First-principles data

We ran r2SCAN+U+rVV10 on TlFeBr₄ [Pnna] and found that its ∂E_g/∂p is -218 meV/GPa, its computed band gap volume deformation potential is 3.30 eV, its computed V(∂E_g^dir/∂V) is 3.30 eV, its d ln μ/d ln V of the magnetic moment μ is 0.06 and its K is 15.1 GPa.
When Ca₃Pd₃Au [Cmcm] is calculated with r2SCAN, the volume-normalized absorption cross section of a small nanosphere in water (400–700 nm) is 28 μm²/μm³ and the volume-normalized absorption cross section of a small nanosphere in water (700–1350 nm) is 7.2 μm²/μm³.
When the (100) face of LaRhPtAl₂ [P4/nmm] (film thickness 4.3 Å) is calculated with PBEsol, the surface energy per unit area is 1.37 J/m2.
Measurements on unstrained CaMg2Sb2 (P-3m1) find a volume of 28.51 Å³/atom (diffraction). We ran PET-OMat-S (machine-learned potential) on CaMg₂Sb₂ [P3̄m1] (under uniaxial strain of +1.5% in the [112̄0] direction) and found that its atomic volume is 29.1 A^3/atom.
We ran PET-MAD-S 1.6 (machine-learned potential) on Cs₂Y₂CaMgSe₆ [Amm2] and found that its lowest zone-centre optic mode frequency (negative when imaginary) is 28.12 1/cm.
We ran r2SCAN on ZrMnNiAl5 [I4mm] and found that its unscreened intraband plasma energy is 3.34 eV, its minimum Drude plasma frequency over polarization directions is 2.50 eV, its lowest plasmon excitation energy is 17.02 eV, its α_s (opaque sample) is 45 %, its VLT (10 nm film) is 22 % and its energy width ΔE of the hyperbolic window is 0.00 eV.
When P63/mmc Hf(10-10) on P-3m1 La2O2Se(01-11) is calculated with r2SCAN+rVV10, the minimum distance across the interface d_min is 2.08 Å and the interfacial dipole energy is 1.84 eV.
We ran PET-OMat-S (machine-learned potential) on Pd₆CuAu₂Zn₃ [Cmmm] (at 5 gigapascals) and found that its lowest zone-centre optic mode frequency (negative when imaginary) is 68.59 1/cm.